Calculations on AgPd2Rh (space group P4/mmm) with r²SCAN yield an energy above the convex hull of 65 meV/atom, an atomization energy per atom of 4.10 eV per atom, a Fermi-level density of states of 0.52 per eV per atom, a bare electronic specific heat coefficient γ of 4.92 mJ/(mol K²) and a density of 11.51 g/cm^3.

Calculations on MnHf3Se8 (space group R-3m) with r²SCAN+rVV10 yield an energy above the convex hull of 50 meV/atom, an atomization energy per atom of 5.04 eV per atom, a Fermi-level density of states of 0.16 per eV per atom, a bare electronic specific heat coefficient γ of 4.4 mJ/(mol K²), a density of 6.81 g/cm^3 and a formation energy per atom including spin-orbit coupling of -1.281 eV per atom.

Calculations on AlSc3O (space group Pm-3m) with r²SCAN yield an energy above the convex hull of 0.0 meV/atom, an atomization energy per atom of 5.27 eV per atom, a Fermi-level density of states of 0.64 per eV per atom, a bare electronic specific heat coefficient γ of 7.60 mJ/(mol K²) and a density of 3.54 g/cm^3.

With r²SCAN, we obtain for MnNi5 (space group Amm2) an energy above the convex hull of 87 meV/atom, an atomization energy per atom of 4.46 eV per atom, a Fermi-level density of states of 0.89 per eV per atom, a bare electronic specific heat coefficient γ of 12.54 mJ/(mol K²) and a density of 8.74 g/cm^3.

Calculations on Ir4NiW5 (space group P4/mmm) with r²SCAN yield an energy above the convex hull of 59 meV/atom, an atomization energy per atom of 7.49 eV per atom, a Fermi-level density of states of 0.53 per eV per atom, a bare electronic specific heat coefficient γ of 12.4 mJ/(mol K²), a density of 19.93 g/cm^3 and a formation energy per atom including spin-orbit coupling of -0.186 eV per atom.

Calculations on AuZrMg2 (space group P3) with PET-OMat, harmonic, at constant volume, on a structure that the potential relaxed and DFT didn't yield a harmonic phonon heat capacity at 298 K calculated with a machine-learned potential of 94.4 J/(mol K).

Calculations on Pt3Fe (space group C2/m) with r²SCAN yield an energy above the convex hull of 88 meV/atom, an atomization energy per atom of 5.64 eV per atom, a Fermi-level density of states of 0.82 per eV per atom, a bare electronic specific heat coefficient γ of 7.72 mJ/(mol K²), a density of 18.11 g/cm^3 and a formation energy per atom including spin-orbit coupling of -0.194 eV per atom. Measurements on Pt3Fe (Pm-3m) find a formation enthalpy of -82.6 kJ/mol. Measurements on Pt3Fe (isoferroplatinum, Pm-3m) find a density of 18.42 g/cm³ (calculated from X-ray cell).

With PBEsol+DMFT, we obtain for LaMnRuP2 (space group C2) an electronic specific heat coefficient of 9.270 mJ/(mol K²).

Calculations on RuIr (space group Pmma) with PET-OMAD-S (machine-learned potential) yield an orientation-averaged linear thermal expansion coefficient αL(300 K) of 6.025 ppm/°C, a Gruneisen gamma at 300 K of 2.209, a constant-pressure heat capacity (Cp) at 300 K of 47.30 J/(mol K) and a third-law entropy at 298.15 K of 60.58 J/(mol K).

Calculations on CoMo (space group P4/mmm) with PBEsol+DMFT yield an electronic specific heat coefficient of 3.472 mJ/(mol K²).

Calculations on Mg4Ca3Ge4 (space group Immm) with r²SCAN yield an energy above the convex hull of 19 meV/atom, an atomization energy per atom of 3.18 eV per atom, a Fermi-level density of states of 0.11 per eV per atom, a bare electronic specific heat coefficient γ of 2.9 mJ/(mol K²) and a density of 3.43 g/cm^3.

With r²SCAN+rVV10, we obtain for Hf2UNa2Te6 (space group C2/m) an energy above the convex hull of 34 meV/atom, an atomization energy per atom of 4.36 eV per atom, a Fermi-level density of states of 0.35 per eV per atom, a bare electronic specific heat coefficient γ of 9.1 mJ/(mol K²), a density of 6.86 g/cm^3 and a formation energy per atom including spin-orbit coupling of -1.015 eV per atom.

With PBEsol+DMFT, we obtain for NiCo3Ir (space group Imm2) (+2% biaxial strain in the (010) plane) an electronic specific heat coefficient of 59.60 mJ/(mol K²).

Calculations on CsCl-type rhodium aluminide (RhAl) with PBEsol+DMFT yield an electronic specific heat coefficient of 1.178 mJ/(mol K²).

With r²SCAN+rVV10, harmonic, at constant volume, we obtain for SnNa2GeBr6 (space group R3) an isochoric heat capacity at 298 K from r2SCAN harmonic lattice dynamics of 243 J/(mol K).

With r²SCAN+U, we obtain for NbCrF6 (space group P-1) a Cv(50 K) of 41.6 J/(mol K), a Cv(100 K) of 91.2 J/(mol K), a Cv(200 K) of 144.0 J/(mol K), a Cv(298 K) of 168.0 J/(mol K), a Cv(600 K) of 190.4 J/(mol K) and a Cv(1000 K) of 196.0 J/(mol K).

Calculations on Mo3Nb2 (space group I4/mmm) with r²SCAN yield an energy above the convex hull of 0.0 meV/atom, an atomization energy per atom of 6.08 eV per atom, a Fermi-level density of states of 0.52 per eV per atom, a bare electronic specific heat coefficient γ of 6.15 mJ/(mol K²) and a density of 9.55 g/cm^3. Experimentally, Nb0.4Mo0.6 (alloy, bcc, Im-3m) has a Sommerfeld coefficient of 1.62 mJ/(mol K²).

With r²SCAN, we obtain for CsCl-type RuZr an energy above the convex hull of 0.0 meV/atom, an atomization energy per atom of 6.71 eV per atom, a Fermi-level density of states of 0.23 per eV per atom, a bare electronic specific heat coefficient γ of 1.10 mJ/(mol K²) and a density of 9.22 g/cm^3.

Calculations on Ni4Zr2HfP4 (space group Pm) with r²SCAN yield an energy above the convex hull of 97 meV/atom, an atomization energy per atom of 5.58 eV per atom, a Fermi-level density of states of 0.22 per eV per atom, a bare electronic specific heat coefficient γ of 5.6 mJ/(mol K²), a density of 7.43 g/cm^3 and a formation energy per atom including spin-orbit coupling of -1.046 eV per atom.

Calculations on B2 InLa with PBEsol yield an orientation-averaged linear thermal expansion coefficient αL(300 K) of 11.15 ppm/°C, a Gruneisen gamma at 300 K of 1.300, a constant-pressure heat capacity (Cp) at 300 K of 50.58 J/(mol K) and a third-law entropy at 298.15 K of 100.20 J/(mol K).

Calculations on ZnAu2AgSc4 (space group R-3m) with r²SCAN yield an energy above the convex hull of 13 meV/atom, an atomization energy per atom of 4.02 eV per atom, a Fermi-level density of states of 0.62 per eV per atom, a bare electronic specific heat coefficient γ of 11.76 mJ/(mol K²), a density of 8.06 g/cm^3 and a formation energy per atom including spin-orbit coupling of -0.632 eV per atom.

With r²SCAN, harmonic, we obtain for Sn4Cu6Si6P12S (space group I-43m) a r2SCAN ratio of the top to the bottom of the first phonon gap (1 if gapless) of 1.1, a zero-point energy (r2SCAN) of 45.7 meV/atom and a DFT (r2SCAN) vibrational entropy at T = 298 K of 821 J/(mol K).

With r²SCAN, we obtain for Hf4GaC2P (space group P-6m2) an energy above the convex hull of 48 meV/atom, an atomization energy per atom of 6.89 eV per atom, a Fermi-level density of states of 0.31 per eV per atom, a bare electronic specific heat coefficient γ of 5.92 mJ/(mol K²), a density of 11.09 g/cm^3 and a formation energy per atom including spin-orbit coupling of -1.027 eV per atom.

Calculations on PtFe2B2 (space group P4/mbm) with PBEsol+DMFT yield an electronic specific heat coefficient of 60.80 mJ/(mol K²).

Calculations on CuSrBaS3 (space group Cmcm) with r²SCAN+rVV10 yield an energy above the convex hull of 108 meV/atom, an atomization energy per atom of 4.57 eV per atom, a Fermi-level density of states of 0.62 per eV per atom, a bare electronic specific heat coefficient γ of 8.76 mJ/(mol K²) and a density of 4.24 g/cm^3.

With r²SCAN, we obtain for Tl3Yb8 (space group P-1) an energy above the convex hull of 20 meV/atom, an atomization energy per atom of 2.38 eV per atom, a Fermi-level density of states of 0.86 per eV per atom, a bare electronic specific heat coefficient γ of 22.3 mJ/(mol K²), a density of 9.90 g/cm^3 and a formation energy per atom including spin-orbit coupling of -0.367 eV per atom.

With r²SCAN+U, we obtain for MnB2S4O16 (space group P2_1/c) a phonon entropy at 50 K of 37 J/(mol K), a phonon entropy at 100 K of 104 J/(mol K), a phonon entropy at 200 K of 237 J/(mol K), a phonon entropy at 298 K of 352 J/(mol K), a phonon entropy at 600 K of 635 J/(mol K) and a phonon entropy at 1000 K of 892 J/(mol K).

With r²SCAN, we obtain for ZnCo3Mn2 (space group Cmmm) an energy above the convex hull of 100 meV/atom, an atomization energy per atom of 3.74 eV per atom, a Fermi-level density of states of 0.74 per eV per atom, a bare electronic specific heat coefficient γ of 10.38 mJ/(mol K²) and a density of 8.20 g/cm^3.

With r²SCAN, we obtain for GaCu2BSe4 (space group I-4) a phonon entropy at 50 K of 28.8 J/(mol K), a phonon entropy at 100 K of 87.2 J/(mol K), a phonon entropy at 200 K of 184.8 J/(mol K), a phonon entropy at 298 K of 253.6 J/(mol K), a phonon entropy at 600 K of 384.8 J/(mol K) and a phonon entropy at 1000 K of 484.8 J/(mol K).

Calculations on Cu5Ni6Nb (space group P2/m) with r²SCAN yield an energy above the convex hull of 81 meV/atom, an atomization energy per atom of 4.50 eV per atom, a Fermi-level density of states of 0.47 per eV per atom, a bare electronic specific heat coefficient γ of 13.3 mJ/(mol K²) and a density of 9.25 g/cm^3.

With r²SCAN, we obtain for Zr2HfMg (space group P4/mmm) an energy above the convex hull of 26 meV/atom, an atomization energy per atom of 4.86 eV per atom, a Fermi-level density of states of 0.96 per eV per atom, a bare electronic specific heat coefficient γ of 9.08 mJ/(mol K²), a density of 6.97 g/cm^3 and a formation energy per atom including spin-orbit coupling of -0.003 eV per atom.

Calculations on Zn6RhMg2 (space group P-3m1) with r²SCAN yield an energy above the convex hull of 92 meV/atom, an atomization energy per atom of 2.16 eV per atom, a Fermi-level density of states of 0.31 per eV per atom, a bare electronic specific heat coefficient γ of 6.57 mJ/(mol K²) and a density of 6.28 g/cm^3.